| Crystal | Symmetry | measured | Functional | E_form [eV per atom] |
|---|---|---|---|---|
| PbO2 | P42/nmc | PbO2 (tetragonal, P42/mnm): formation enthalpy = -277.4 kJ/mol, or -0.9584 eV/atom (298 K) | HSE06+D3 | -0.76 |
| tetragonal NiPtCu2 | I4/mmm | - | DFT-PBEsol | -0.06 |
| rhombohedral dititanium nitride | R-3m | Ti2N (P42/mnm): formation enthalpy = -397.4 kJ/mol, or -1.373 eV/atom (handbook value quoted as experimental) | DFT-r2SCAN | -1.37 |
| trigonal Al3PAs2 | P3m1 | - | DFT-PBEsol | -0.47 |